Computed values

* δ′-NbN (P6₃/mmc, No. 194), -1.2% biaxial strain in the (0001) plane: r2SCAN meta-GGA atomic volume 10.5 A^3/atom [measured: unstrained NbN (P63/mmc): volume 10.55 Å³/atom (diffraction)]
* orthorhombic Li₂TeCl₆ (Pnnm, No. 58): r2SCAN+rVV10 ρ 2.91 g/cm³, energy above the convex hull of competing phases 28 meV per atom, E_coh per atom 2.88 eV per atom
* antifluorite K₂Te: DFT (PBEsol) atomic volume 43.9 A^3/atom [measured: volume 45.15 Å³/atom (diffraction)]
* hexagonal AuAg₃ (P6₃/mmc, No. 194), (0001) surface, 9.4 Å film: DFT-LDA WF 5.06 eV
* KVSi2O6 (C2/c): r2SCAN+U formation energy from the elements -2.84 eV per atom
* monoclinic NaLuO₂ (C2/c, No. 15): r2SCAN meta-GGA theoretical bandgap energy 4.47 eV
* ScInN2 (R-3m): r2SCAN meta-GGA me* 0.72 m0
* tetragonal Ca₂Sb (I4/mmm, No. 139): DFT (PBEsol) theoretical bandgap energy 0.00 eV
* antifluorite Li₂O: PET-MAD-S 1.6+D3(BJ) (machine-learned potential) atomic volume 7.7 A^3/atom [measured: volume 8.23 Å³/atom (diffraction)]
* tetragonal SmNiGe (P4/nmm, No. 129): DFT (PBEsol) (remark: 4f moments left out) net magnetic moment μ 0.00 μB per atom
* Ta (Im-3m): DFT (PBEsol) electron-phonon coupling strength λ 0.940, electron mean free path at room temperature 3.724 nm [measured: electron–phonon coupling constant 0.78 (inversion of superconducting tunnelling spectra)]
* cubic Ba₃Sr (Pm-3m, No. 221): r2SCAN meta-GGA ρ 3.19 g/cm³